Computed values

r²SCAN run on C40 CrSi₂ (space group #180) finished: shear modulus = 176 GPa, tensile modulus = 416 GPa, ν = 0.18, ρ_calc = 5.17 g/cc, bulk modulus −V(∂P/∂V) = 216 GPa, universal anisotropy = 0.02 [expt.: shear modulus = 147 GPa, Young's modulus = 354.6 GPa, Poisson's ratio = 0.18, density = 4980 kg/m³ (hexagonal), bulk modulus = 172 GPa (single crystal)]
r2SCAN+rVV10 run on BaTbAgTe3 (space group Cmcm) finished: shear modulus = 20.7 GPa, tensile modulus = 53.2 GPa, ν = 0.28, ρ_calc = 6.79 g/cc, bulk modulus −V(∂P/∂V) = 40.5 GPa, universal anisotropy = 1.1